We ran HSE06 hybrid DFT on Li2Mg2MnFeP4O16 (P1, no. 1) and found that its largest magnitude of the magnetisation integrated over one Fe-centred atomic sphere is 4.04 μB and its largest magnitude of the magnetisation integrated over one Mn-centred atomic sphere is 3.33 μB.

We ran r2SCAN shifted to the HSE06 gap on Cd2SrO3 (Immm, no. 71) and found that its index of refraction along a at a wavelength of 589 nm is 2.24, its refractive index at 589 nm for light polarized along b is 2.21 and its refractive index nc at 589 nm is 2.22.

When Zn4Pt2Mg3 (P-3m1, no. 164) is calculated with r2SCAN meta-GGA, the perceptual lightness L* is 76, the CIELAB red-green coordinate a* is 21, the CIELAB yellow-blue coordinate b* is 9 and the CIELAB chroma C* is 23.

When Zn4CdO5 (I-4m2, no. 119) is calculated with r2SCAN meta-GGA, the Fröhlich polaron constant α of conduction electrons is 0.560, the stabilisation energy of the electron polaron is 35 meV, the conduction-band polaron mass is 0.17 m₀ and the average LO phonon energy is 63 meV.

When CaTaO2N (Pmc21) is calculated with GW (G0W0@r2SCAN), the calculated minimum direct band gap is 2.98 eV, the QP weight at the VBM is 0.76, the quasiparticle weight at the conduction band minimum is 0.80, the calculated band gap with SOC is 2.87 eV and the calculated SOC-corrected minimum direct gap is 2.93 eV. When CaTaO2N (Pnma) is measured, the optical gap is 2.4 eV (powder, diffuse reflectance onset). When CaTaO2N (alloy, Pnma) is measured, the band gap is 2.44 eV.

When the (31-1) surface of BaSrCa2Se4 (P2/m) (ending in BaSrCa2Se4 over BaSrCa2Se4) is calculated with r2SCAN+rVV10, the γ_surf is 0.88 J m⁻².

We ran r2SCAN meta-GGA on ZnCu2SiTeSe3 (Cm, no. 8) and found that its magnetization M is 0.00 μB per atom.

We ran r2SCAN meta-GGA on EuSbBS4 (Pnma, no. 62) and found that its 5d-projected electron count per Eu site in the occupied bands is 1.2, its 4f-projected electron count per Eu site in the occupied bands is 6.9, its VBM-referenced center of mass of the occupied Eu 4f partial DOS is -0.08 eV, its 5s-projected electron count per Sb site in the occupied bands is 1.8, its VBM-referenced center of mass of the occupied Sb 5s partial DOS is -9.67 eV and its 5p-projected electron count per Sb site in the occupied bands is 2.4.

When Cr3Ge on diamond(001) is calculated with r2SCAN meta-GGA, the interface energy per unit area is 4.93 J m⁻².

We ran r2SCAN meta-GGA on LiAsF6 (R-3, no. 148) and found that its Fröhlich polaron constant α of conduction electrons is 4.97, its stabilisation energy of the electron polaron is 332 meV, its conduction-band polaron mass is 4.6 m₀ and its average LO phonon energy is 62 meV.

We ran r2SCAN meta-GGA on HgSc2Se2Te2 (C2) (-1.5% biaxial strain in the (001) plane) and found that its lowest q = 0 optical phonon frequency ν_opt (minus sign if imaginary) is 24.96 cm-1, its average high-frequency dielectric constant is 7.150 and its static refractive index n(0) averaged over directions is 2.674.

We ran HSE06 hybrid DFT on Al5CuIr4 (P4/mmm, no. 123) and found that its electronic DOS in a window of about ±0.4 eV centered on the Fermi energy is 0.170 states/eV per atom.